First-principles data

## HfPdP (P-62m)
r2SCAN results
B0: 174 GPa

## ErHCl (R-3m), electrons as charge carriers
r2SCAN+SOC results
remark: The undoped crystal's own electrons and holes change the coefficient by 10 μV/K or more up to 10²¹ per cm³ at 300 K, up to 10²¹ at 600 K and up to 10²¹ at 900 K, and the second set's often at heavier doping and lower temperature too. Those values hang on the overlap, and on giving electrons and holes the same relaxation time. r2SCAN can close a real gap. In the DFT code and without spin-orbit coupling, HSE06 gives these bands no gap
highest power factor normalised by the relaxation time at room temperature: 3.4 ×10¹⁰ W/(m K² s)
highest power factor normalised by the relaxation time at 600 K: 9.7 ×10¹⁰ W/(m K² s)
highest power factor normalised by the relaxation time at 900 K: 15 ×10¹⁰ W/(m K² s)

## RbHoS2 (R-3m), at a temperature of 600 K
r2SCAN+rVV10 results
lattice thermal conductivity κL: 2.2 W m-1 K-1
isotope-pure lattice thermal conductivity (LTC): 2.2 W m-1 K-1
phonon thermal conductivity κph in grains of size 100 nm: 1.8 W m-1 K-1
lattice contribution to the thermal diffusivity: 1.4 mm²/s
constant-volume heat capacity: 1.54 MJ/(m³ K)
heat-capacity-weighted anharmonic phonon linewidth as a percentage of frequency: 3.7

## Gd3YO6 (R-3)
Boltzmann equation in r2SCAN results
remark: without scattering by spins
κL,max/κL,min (r2SCAN, 300 K): 1.1
minimum over directions of the r2SCAN lattice thermal conductivity (LTC) at room temperature: 9.54 W m-1 K-1
Tr(κL)/3 at room temperature from DFT (r2SCAN) and the Boltzmann transport equation: 10.16 W m-1 K-1

## ZrSbAs (P4/mmm)
r2SCAN+rVV10 results
mean atomic volume: 23.8 Å³ per atom

## Cd2TeSe (P-4m2)
HSE06+SOC results
Seebeck coefficient Sa of the undoped material at 600 K: -646 uV/K
Seebeck coefficient Sa of the undoped material at 900 K: -428 uV/K
intrinsic c-axis thermopower at 600 K: -716 uV/K
intrinsic c-axis thermopower at 900 K: -473 uV/K

## MgCd4S5 (R3m)
GW (G₀W₀@r2SCAN) results
calculated direct band gap: 2.69 eV
quasiparticle residue at the top of the valence band: 0.77
Z_CBM: 0.81
calculated band gap with SOC: 2.67 eV
calculated SOC-corrected minimum direct gap: 2.67 eV

## U2Rh2Sn (P4/mbm)
r2SCAN results
magnetic moment: 0.00 μB/atom

## Sr0.75Ca0.25SiO3 (P-1), random-alloy phase
HSE06 results
calculated VBM–CBM gap: 6.25 eV

## YPSe3S (P-1), Zr at the Y position (Zr_Y), under the most favorable growth conditions for the defect
r2SCAN+rVV10 with HSE06 band edges results
formation energy at the VBM for charge state +1: -0.45 eV
formation energy at the VBM for charge state -1: 2.92 eV

## wurtzite CdS (P6_3mc), uniaxially strained by +1.5% along [1-100]
r2SCAN results
a-axis lattice constant: 4.207 Å
cell length c: 6.747 Å
D_calc: 4.691 g/cm^3
average nearest-neighbor distance: 2.550 Å
smallest first-neighbour distance of cadmium: 2.550 Å
maximum first-shell bond length around cadmium: 2.555 Å
lab value: unstrained CdS (P63mc): a = 4.14 Å; unstrained CdS (greenockite, hexagonal, P63mc): density 4.82 g/cm³

## BiSe2 (C2/m), F at the Se position (F_Se), site multiplicity 4, Wyckoff letter i, coordinates 0.35, 0, 0.39
HSE06 results
trap level Et − Ev (0/+): 1.03 eV
trap depth Ec − Et (0/+): 0.00 eV

## Mg2AuAg (110) (Fm-3m), 6.9 Å thick film
HSE06 results
remark: doubtful: it includes the strain energy of another functional's geometry
surface energy γ: 0.89 J/m²

## Sr2(CN2)BrCl (Cm)
r2SCAN results
E_above_hull: 6 meV/atom
energy of cohesion: 5.07 eV per atom
D_calc: 3.53 g/cm^3

## GaAl2BN4 (I-4), pressure: 3 GPa
r2SCAN results
volume change: -1.220 %

## AgGaS2(101)/CuAlSe2(101) stack
r2SCAN+rVV10 results
W_sep: 1.29 J/m²
distance between the closest film and substrate atoms: 2.27 Å
potential step due to the interface dipole: 0.24 eV

## BaMn2Sn2 (I4/mmm)
r2SCAN results
elastic stiffness C11: 101 GPa
elastic stiffness C12: 14.5 GPa
elastic stiffness C13: 30.4 GPa
elastic stiffness C33: 84.7 GPa
elastic stiffness C44: 29.3 GPa
elastic stiffness C66: 26.4 GPa

## Y3SbS6 (R-3)
r2SCAN+rVV10 results
enthalpy of formation: -1.84 eV per atom

## SrPtRhO6 (P312)
r2SCAN+SOC results
magneto-crystalline anisotropy energy density K_MCA: 8.74 MJ/m³
magnetocrystalline anisotropy (MCA): 6.8 meV per magnetic atom

## Na3ZrV2S6 (C2/m)
r2SCAN results
magnetic moment: 0.00 μB/atom

## CsMgPuTe3 (Cmcm)
r2SCAN+rVV10 results
per-atom electron population of the occupied Cs(5p) states: 6.0
DOS-weighted average of E − E_VBM over occupied Cs 5p states: -8.77 eV
per-atom electron population of the occupied Pu(6d) states: 2.2
per-atom electron population of the occupied Pu(5f) states: 5.4
DOS-weighted average of E − E_VBM over occupied Pu 5f states: -0.81 eV
per-atom electron population of the occupied Te(5s) states: 1.7

## Rb2TcCl2I4 (110) (C2/m), 12.2 Å thick film
r2SCAN+SOC results
electronic density of states near the Fermi level (within about 0.2 eV): 1.212 states/eV per atom

## ZnHF (Pmn2_1)
LAK results
threshold energy for strong absorption (10 per micrometer): 4.012 eV
reflectivity at 589 nm: 10.92 %
optical constant n at 589 nm: 1.987
extinction coefficient κ (λ = 589 nm): 0.000
optical constant n at 193 nm: 1.734
extinction coefficient κ (λ = 193 nm): 0.684

## BiSeBr (P6_3mc), (0001) in-plane biaxial strain of +2.25%
PET-MAD-S 1.6+D3(BJ) (machine-learned potential) results
remark: without LO-TO splitting
top zone-centre optical mode: 181 1/cm
lab value: BiSeBr (Pnma): highest zone-centre phonon 180 cm⁻¹ (film, Raman)

## Li3PaS4 (P2/c)
r2SCAN results
mean atomic volume: 19.4 Å³ per atom

## chalcopyrite AgGaSe2, native Ga interstitial (Ga_i)
r2SCAN with HSE06 band edges results
remark: further charges may be stable
N_unpaired (q = +3): 0.00
N_unpaired (q = +2): 1
N_unpaired (q = +1): 0.00

## Ba4NiSbO8 (Cmmm), at a temperature of 300 K
r2SCAN+U results
wavenumber below which modes carry 50% of the heat in a polycrystal with 100 nm grains: 62 1/cm
wavenumber below which modes carry 90% of the heat in a polycrystal with 100 nm grains: 250 1/cm

## LaPd3PtB (P6/mmm)
r2SCAN results
bare intraband plasma frequency ħω_p: 3.74 eV
minimum unscreened plasma energy over polarizations: 2.29 eV
lowest bulk plasmon energy: 21.42 eV
opaque-surface solar absorptance α_sol: 42 %
luminous transmittance of a 10 nm thick film: 22 %
hyperbolic bandwidth: 0.00 eV

## W3MoTe2Se6 (P-6m2)
HSE06 results
calculated direct band gap: 0.88 eV
calculated band gap with SOC: 0.58 eV
calculated SOC-corrected minimum direct gap: 0.58 eV

## SrAgP (I4_1md)
r2SCAN results
per-atom electron population of the occupied Ag(4d) states: 9.8
DOS-weighted average of E − E_VBM over occupied Ag 4d states: -5.29 eV
per-atom electron population of the occupied P(3p) states: 4.6
DOS-weighted average of E − E_VBM over occupied P 3p states: -2.45 eV

## Li5TaO5 (C2/c)
r2SCAN results
mean on-site force constant Φii of Li: 72 N/m
mean on-site force constant Φii of Ta: 712 N/m
mean on-site force constant Φii of O: 218 N/m

## P-6m2 WN(0001) on I41/amd CaCrO4(100)
r2SCAN+rVV10 results
shortest nearest-neighbor distance across the interface: 1.92 Å
interfacial dipole shift: -0.33 eV